Computed values

NiCu$_3$ (space group No. 221) | GGA-PBE | calculated VBM–CBM gap: 0.0 eV [measured: Cu0.75Ni0.25 (alloy, Fm-3m): band gap = 0 eV (metallic, no gap)]
A15 V$_3$Ge (space group No. 223) | WC | DOS within ~0.2 eV of E$_F$: 1.483 states/eV per atom
TiGeO$_3$ (space group No. 148) | HSE | calculated VBM–CBM gap: 2.1 eV
LuTiN$_2$ (space group No. 166) | r²SCAN | mean atomic volume: 11 A^3/atom
thiospinel CuIr$_2$S$_4$ (space group No. 227) | GGA-PBE | ΔH$_f$: -0.4 eV/atom
NaTl$_3$ (space group No. 221) | GGA-PBEsol | ΔH$_f$: -0.1 eV/atom
alpha-Sn (space group Fd-3m), +1% biaxial strain in the (001) plane | GFN1-xTB (tight binding) (remark: without LO-TO splitting) | maximum zone-center phonon frequency (no LO-TO splitting): 213 cm⁻¹ [measured: Sn (alpha-Sn, diamond structure, Fd-3m): highest zone-centre phonon = 197 cm⁻¹ (film, Raman spectroscopy)]
HfOs$_3$ (space group No. 221) | GGA-PBE | modulus of rigidity (G): 114.1 GPa | Young's modulus (Y): 302 GPa
NaMgCd$_3$P$_3$ (space group No. 166) | HSE | calculated E$_g$^dir: 0.91 eV
ZrGeO4 (space group Cmmm) | GW (G0W0@PBE) | calculated min. direct gap: 2.958 eV
12R-PbI$_2$ | r²SCAN | electronic contribution to the dielectric constant from r2SCAN: 5.60 [measured: PbI2 (P-3m1): electronic permittivity = 6.1 (in the basal plane, infrared reflectivity)]
HfOS (space group P213) | GGA-PBEsol (remark: without LO-TO splitting) | maximum zone-center phonon frequency (no LO-TO splitting): 606 cm⁻¹